The electron affinity of the ruthenium (Ru) atom is 1.05 eV. The measured electron affinity of niobium (Nb) is 0.92 eV. Silicon (Si)'s electron affinity is 1.39 eV. For lutetium (Lu), the electron affinity is 0.24 eV.